{"formula": "CaNaSb", "sg": "P-62m", "xc": "r2SCAN+rVV10", "EFG Vzz (Na) [×10²¹ V/m²]": -0.39, "asymmetry parameter of the electric field gradient at Na": 0.61, "magnitude of the Na quadrupole coupling constant [MHz]": 0.980, "highest NQR transition frequency for Na [MHz]": 0.520, "EFG Vzz (Ca) [×10²¹ V/m²]": 1.75, "asymmetry parameter of the electric field gradient at Ca": 0.12}
{"formula": "BaAgVTe3", "sg": "P21/m", "xc": "r2SCAN+rVV10", "log-log slope of magnetic moment versus volume": 0.48, "bulk modulus −V(∂P/∂V) [GPa]": 40.7}
{"formula": "MoW4Nb", "sg": "C2/m", "xc": "r²SCAN", "magnitude of the Mo quadrupole coupling constant [MHz]": 1.18, "highest NQR transition frequency for Mo [MHz]": 0.348}
{"formula": "KSn2Cl5", "sg": "I4/mcm", "xc": "r2SCAN+rVV10", "in-plane electron effective mass m*ab [m_0]": 0.38}
{"formula": "GaMn16Ge", "sg": "C2/m", "xc": "PET-OMat-S (machine-learned potential)", "remark": "without LO-TO splitting", "highest optical phonon frequency at Γ [cm⁻¹]": 291}
{"formula": "Y8CAs3Te4", "sg": "R-3m", "xc": "r2SCAN+rVV10", "EFG Vzz (C) [×10²¹ V/m²]": 0.16, "asymmetry parameter of the electric field gradient at C": 0.00, "EFG Vzz (As) [×10²¹ V/m²]": -1.35, "asymmetry parameter of the electric field gradient at As": 0.03, "magnitude of the As quadrupole coupling constant [MHz]": 10.2, "highest NQR transition frequency for As [MHz]": 5.08}
{"formula": "RuTaSb", "sg": "F-43m", "case": "uniaxial [001] strain of +3.6%", "xc": "DD-RSH-CAM", "calculated minimum direct band gap [eV]": 2.147}
{"formula": "ordered Ga0.5Al0.5As", "sg": "P3m1", "case": "neutral vacant Ga site (Va(Ga)) (site 1 of 3), 48-atom supercell, elemental reference states", "xc": "mBEEF", "remark": "doubtful: it includes the strain energy of another functional's geometry", "E_form [eV]": 3.77}
{"formula": "Pb2NaKCl6", "sg": "R3", "xc": "r2SCAN+rVV10", "effective hole mass parallel to the ab plane [m_0]": 0.80, "mh* along c [m_0]": 0.90}
{"formula": "Sn3Nb12Sb", "sg": "Pmmm", "xc": "r²SCAN", "bulk elastic modulus [GPa]": 173}
{"formula": "Sn4AgPd15", "sg": "P4/mmm", "xc": "r²SCAN", "mean atoms-in-molecules (AIM) basin volume for Pd [Å^3]": 16.1, "mean atoms-in-molecules (AIM) basin volume for Ag [Å^3]": 15.3, "mean atoms-in-molecules (AIM) basin volume for Sn [Å^3]": 15.4}
{"formula": "Ba3Te2Se", "sg": "P-3m1", "case": "free carriers (electrons)", "xc": "HSE06+SOC", "Seebeck coefficient at 900 K and a carrier concentration of 1e+18 cm⁻³ [μV K⁻¹]": -631, "Seebeck coefficient at 900 K and a carrier concentration of 1e+19 cm⁻³ [μV K⁻¹]": -433, "Seebeck coefficient at 900 K and a carrier concentration of 1e+20 cm⁻³ [μV K⁻¹]": -240, "Seebeck coefficient at 900 K and a carrier concentration of 1e+21 cm⁻³ [μV K⁻¹]": -78}
{"formula": "Fe(SeO3)F", "sg": "P21/c", "xc": "r2SCAN+U", "G [GPa]": 36, "Young's modulus [GPa]": 93}
{"formula": "P-4m2 CdZnTe2(100) [zincblende (110)] on F-43m CdTe(110)", "xc": "r2SCAN+rVV10", "remark": "not checked against measurements", "valence band offset (CdZnTe2 relative to CdTe) [eV]": 0.09, "conduction band offset (CdZnTe2 relative to CdTe) [eV]": 0.28}
{"formula": "sodium orthoantimonate (Na3SbO4)", "sg": "P2/c", "case": "(10-1) face, top layer O, then O and Na3Sb", "xc": "r²SCAN", "calculated band gap at the surface [eV]": 2.96}
{"formula": "PrYNBr3", "sg": "C2/m", "xc": "r2SCAN+rVV10", "b-axis electron effective mass [m_0]": 0.94, "effective electron mass at 9° to the a direction [m_0]": 1.4, "electron effective mass me* at 9° from the (001) normal [m_0]": 4.3}
{"formula": "HfLu2O5", "sg": "C2/c", "xc": "r²SCAN", "lowest optical phonon frequency at Γ (imaginary shown as negative) [cm⁻¹]": 83.34, "mean electronic dielectric constant ε∞": 3.982, "long-wavelength refractive index n∞ averaged over polarisation directions": 1.996}
{"formula": "YAgSe2", "sg": "C2/m", "case": "+0.5% biaxial strain in the (010) plane", "xc": "PBEsol", "lowest optical phonon frequency at Γ (imaginary shown as negative) [cm⁻¹]": 53.03, "mean electronic dielectric constant ε∞": 8.616, "long-wavelength refractive index n∞ averaged over polarisation directions": 2.935}
{"formula": "AgBaSF", "sg": "P4/nmm", "case": "vacant S site (Va(S)), in the growth regime where the defect forms most readily", "xc": "r2SCAN with HSE06 band edges", "remark": "further charges may be stable", "energy of formation for net charge +2 with the electron chemical potential at the VBM [eV]": 0.00, "energy of formation for net charge +1 with the electron chemical potential at the VBM [eV]": 0.87, "energy of formation for net charge 0 with the electron chemical potential at the VBM [eV]": 1.74}
{"formula": "AmFr5O6", "sg": "C2/m", "xc": "r2SCAN shifted to the HSE06 gap", "refractive index n (λ → ∞)": 1.99, "ion-clamped dielectric constant": 3.95, "index of refraction at 589 nm": 1.90, "optical birefringence (λ → ∞)": 0.024, "birefringence at 589 nm": 0.305, "photon energy at which the direct absorption coefficient reaches 1 μm⁻¹ [eV]": 1.98}
{"formula": "ScPdPtAl", "sg": "F-43m", "xc": "r²SCAN", "plasma frequency ωp [eV]": 6.01, "r.m.s. Fermi speed [×10⁵ m/s]": 7.08, "ρλ [×10⁻¹⁶ Ω m²]": 9.81}
{"formula": "MoUSr2O6", "sg": "P2_1/c", "xc": "HSE06", "calculated smallest valence-to-conduction band separation at the same k-point [eV]": 2.60}
{"formula": "Co3HoB2", "sg": "P6/mmm", "xc": "r²SCAN", "ω_max [cm⁻¹]": 654, "phonon band center [cm⁻¹]": 310, "Debye temperature from the first moment of the phonon density of states [K]": 594, "max. phononic bandgap width [cm⁻¹]": 40, "zero-point vibrational energy (ZPVE) [meV/atom]": 57.6, "specific heat at constant volume at 298 K [kJ/(kg K)]": 0.334}
{"formula": "Hf2WMn3", "sg": "R-3m", "xc": "r²SCAN", "interband part of Im ε(ω) at a photon energy of 0.5 eV": 46, "interband part of Im ε(ω) at a photon energy of 0.75 eV": 38, "interband part of Im ε(ω) at a photon energy of 1 eV": 32, "interband part of Im ε(ω) at a photon energy of 1.25 eV": 29, "interband part of Im ε(ω) at a photon energy of 1.5 eV": 34, "interband part of Im ε(ω) at a photon energy of 2 eV": 29}
{"formula": "scheelite-type yttrium orthovanadate", "sg": "I4_1/a", "experiment": "YVO4 (I41/amd): thermal conductivity 8.9 W/(m K) (in the basal plane, 295 K, quasi-one-dimensional flash method), thermal conductivity 12.1 W/(m K) (along c, 295 K, quasi-one-dimensional flash method); YVO4 (zircon, I41/amd): thermal conductivity 9.6 W/(m K) (single crystal, along a, 300 K, undoped)", "xc": "r²SCAN", "lowest optical phonon frequency at Γ (imaginary shown as negative) [cm⁻¹]": 151.8, "lattice thermal conductivity at room temperature, averaged over x, y and z [W m⁻¹ K⁻¹]": 7.393, "κL perpendicular to c at room temperature [W m⁻¹ K⁻¹]": 7.894, "lattice thermal conductivity in the c direction at room temperature [W m⁻¹ K⁻¹]": 6.391, "direction-averaged lattice contribution to the thermal conductivity at room temperature with every element isotopically pure [W m⁻¹ K⁻¹]": 7.397}
{"formula": "CuRu5Y6", "sg": "Cmmm", "xc": "r²SCAN", "yttrium 4d density of states at the Fermi energy per eV per yttrium atom": 0.39, "ruthenium 4d density of states at the Fermi energy per eV per ruthenium atom": 0.46, "copper 3d density of states at the Fermi energy per eV per copper atom": 0.11}
{"formula": "ZnAuLaAs2", "sg": "P3m1", "xc": "r²SCAN", "formation energy per atom [eV per atom]": -0.81}
{"formula": "CdPbSe2", "sg": "R-3m", "xc": "PBEsol", "formation energy per atom [eV per atom]": -0.50}
{"formula": "InV4C2S", "sg": "P-6m2", "xc": "r²SCAN", "net spin moment [Bohr magnetons per atom]": 0.03}
{"formula": "CaScGaS4", "sg": "Imma", "case": "at 600 K", "xc": "r²SCAN", "frequency at 50% cumulative lattice thermal conductivity for 100 nm grains [cm⁻¹]": 71, "frequency at 90% cumulative lattice thermal conductivity for 100 nm grains [cm⁻¹]": 170}
{"formula": "PdCoCaSi2", "sg": "I-4m2", "xc": "r²SCAN", "formation energy per atom [eV per atom]": -0.65}
{"formula": "InSnSb", "sg": "R3m", "xc": "r2SCAN+rVV10", "G [GPa]": 20.5, "Young's modulus [GPa]": 52.4, "Poisson's ratio": 0.28, "mass density [g/cc]": 6.76, "bulk modulus −V(∂P/∂V) [GPa]": 39.5, "A^U": 0.32}